At the DFT (r2SCAN) level, Nb5N6 (P63/mcm, No. 193) shows a V/N of 11 Å3/atom. In the lab, it shows a volume of 11.02 Å³/atom (diffraction).